Computed values

According to PBE0, MnGeO3 [Pbca] has a calculated direct gap E<sub>g</sub>^dir of 3.60 eV.

At the hybrid DFT (HSE06) level, KTiO2 [P41212] shows a calculated direct gap E<sub>g</sub>^dir of 1.64 eV.

At the hybrid DFT (HSE06) level, C14H19NO [Pc] shows a calculated direct gap E<sub>g</sub>^dir of 5.27 eV and a calculated E<sub>g</sub> (with SOC) of 5.14 eV.

According to r2SCAN+rVV10, C<sub>12</sub>H<sub>15</sub>NO<sub>2</sub> [P2<sub>1</sub>] has a calculated direct gap E<sub>g</sub>^dir of 4.45 eV.

According to hybrid DFT (HSE06), α-O<sub>3</sub>SiSr has a calculated direct gap E<sub>g</sub>^dir of 6.47 eV, a calculated density of 3.63 g cm⁻³ and a decomposition energy ΔE<sub>d</sub> (compound minus competing phases) of -67 meV/atom. Experiment gives it a density of 3.65 g/cm³ (monoclinic).

According to hybrid DFT (HSE06), CrF6 [R-3] has a calculated direct gap E<sub>g</sub>^dir of 3.45 eV and a calculated E<sub>g</sub> (with SOC) of 3.38 eV.

According to hybrid DFT (HSE06), TlCoNbS3 [P21/m] has a calculated direct gap E<sub>g</sub>^dir of 1.02 eV.

According to hybrid DFT (HSE06), CuO<sub>7</sub>P<sub>2</sub>Pd [C2/c] has a calculated direct gap E<sub>g</sub>^dir of 3.29 eV.

At the DFT (r2SCAN) level, antifluorite Na<sub>2</sub>S shows a calculated direct gap E<sub>g</sub>^dir of 3.09 eV.

According to hybrid DFT (HSE06), Cs<sub>4</sub>PoS [P4/mmm] has a calculated direct gap E<sub>g</sub>^dir of 2.32 eV, a calculated E<sub>g</sub> (with SOC) of 1.83 eV and a calculated direct band gap with SOC of 1.83 eV.

At the hybrid DFT (HSE06) level, AlSe<sub>8</sub>V<sub>4</sub> [F-43m] shows a calculated direct gap E<sub>g</sub>^dir of 1.10 eV.

According to hybrid DFT (HSE06), FeH<sub>8</sub>Mg<sub>2</sub>Yb [P-3m1] has a calculated direct gap E<sub>g</sub>^dir of 2.11 eV, a calculated E<sub>g</sub> (with SOC) of 1.34 eV and a calculated direct band gap with SOC of 1.50 eV.

According to hybrid DFT (HSE06), AgI<sub>4</sub>Sc [P2/m] has a calculated direct gap E<sub>g</sub>^dir of 1.87 eV, a calculated E<sub>g</sub> (with SOC) of 1.78 eV and a calculated direct band gap with SOC of 1.78 eV.

According to hybrid DFT (HSE06), AgB<sub>12</sub>H<sub>12</sub> [P-1] has a calculated direct gap E<sub>g</sub>^dir of 1.07 eV.

At the hybrid DFT (HSE06) level, C12H8MnN6O5 [P-1] shows a calculated direct gap E<sub>g</sub>^dir of 3.18 eV.

At the hybrid DFT (HSE06) level, AlO<sub>6</sub>Sr<sub>2</sub>W [I4/mmm] shows a calculated direct gap E<sub>g</sub>^dir of 1.20 eV.

At the hybrid DFT (HSE06) level, OSiSr<sub>3</sub> [Imma] shows a calculated direct gap E<sub>g</sub>^dir of 0.57 eV and a calculated E<sub>g</sub> (with SOC) of 0.57 eV. Measurements on OSiSr3 (Pnma) find a band gap of 0.84 eV (powder, diffuse reflectance).

At the hybrid DFT (HSE06) level, cubic AsGa shows a calculated direct gap E<sub>g</sub>^dir of 1.36 eV. In experiments on it, the band gap is 1.42 eV (cubic, direct).

At the hybrid DFT (HSE06) level, Cl<sub>15</sub>CoHf<sub>6</sub> [Im-3m] shows a calculated direct gap E<sub>g</sub>^dir of 2.09 eV, a calculated E<sub>g</sub> (with SOC) of 1.97 eV and a calculated direct band gap with SOC of 1.97 eV.

According to r2SCAN+U, BrCe<sub>2</sub>LaO<sub>4</sub> [P2/m] has a calculated direct gap E<sub>g</sub>^dir of 0.67 eV.

At the r2SCAN+U level, MnNa<sub>2</sub>Ni<sub>2</sub>O<sub>6</sub> [C2/m] shows a calculated direct gap E<sub>g</sub>^dir of 0.98 eV.

At the hybrid DFT (HSE06) level, LiNa<sub>2</sub>Se<sub>6</sub>Y<sub>3</sub> [C2/m] shows a calculated direct gap E<sub>g</sub>^dir of 3.11 eV, a calculated E<sub>g</sub> (with SOC) of 2.47 eV and a calculated direct band gap with SOC of 3.07 eV.

According to hybrid DFT (HSE06), K2Mn3Cl8 [C2/m] has a calculated direct gap E<sub>g</sub>^dir of 5.12 eV.

According to r2SCAN+rVV10, C6H6CuN5 [Pmmn] has a calculated direct gap E<sub>g</sub>^dir of 3.47 eV.

According to hybrid DFT (HSE06), CaH<sub>4</sub>O<sub>4</sub>P<sub>2</sub> [C2/c] has a calculated direct gap E<sub>g</sub>^dir of 7.18 eV and a calculated E<sub>g</sub> (with SOC) of 7.13 eV.

According to GW (G0W0 from r2SCAN), rutile-type F<sub>2</sub>V has a calculated direct gap E<sub>g</sub>^dir of 4.59 eV, a calculated E<sub>g</sub> (with SOC) of 4.57 eV, a quasi-particle pole strength at the valence band top of 0.75 and a renormalisation factor Z at the conduction-band minimum of 0.85.

According to r2SCAN+rVV10, NH4In(HPO3)2 [P63mc] has a calculated direct gap E<sub>g</sub>^dir of 4.94 eV.

At the hybrid DFT (HSE06) level, RuTa2(P2O7)3 [P21/c] shows a calculated direct gap E<sub>g</sub>^dir of 1.32 eV, a calculated E<sub>g</sub> (with SOC) of 1.15 eV and a calculated direct band gap with SOC of 1.17 eV.

At the hybrid DFT (HSE06) level, Be<sub>3</sub>N<sub>3</sub>Y [Pm-3n] shows a calculated direct gap E<sub>g</sub>^dir of 2.83 eV and a calculated E<sub>g</sub> (with SOC) of 2.50 eV.

At the hybrid DFT (HSE06) level, Hg4As2O7 [Pnma] shows a calculated direct gap E<sub>g</sub>^dir of 2.29 eV, a calculated E<sub>g</sub> (with SOC) of 2.29 eV and a calculated direct band gap with SOC of 2.29 eV.

At the r2SCAN+rVV10 level, C<sub>7</sub>H<sub>5</sub>ClN<sub>2</sub>O<sub>2</sub> [P-1] shows a calculated direct gap E<sub>g</sub>^dir of 2.49 eV.

At the hybrid DFT (HSE06) level, Cs<sub>2</sub>S<sub>4</sub>TiZn [Fddd] shows a calculated direct gap E<sub>g</sub>^dir of 3.49 eV and a calculated E<sub>g</sub> (with SOC) of 3.49 eV.